{"compound": "Sr4Bi6O19", "space_group": "I23", "method": "r²SCAN", "optical dielectric constant": 4.47, "lattice contribution to the permittivity ε_latt": 9.56, "index of refraction": 2.11, "birefringence Δn": 0.000, "reflectance in the transparent region below the gap": 0.128, "αe [Å³ per formula unit]": 58.7}
{"compound": "tetragonal BFO", "experiment": "BiFeO3 (R3c): refractive index 3.22 (at 600 nm, 298 K, polycrystalline film, graded-index model, spectroscopic ellipsometry); BiFeO3 (R3c): size of the birefringence 0.34 (at 550 nm, optically negative, 297 K, retardation measured on an oblique cut)", "method": "HSE", "optical dielectric constant": 5.82, "index of refraction": 2.41, "birefringence Δn": 0.080, "reflectance in the transparent region below the gap": 0.171, "αe [Å³ per formula unit]": 9.76}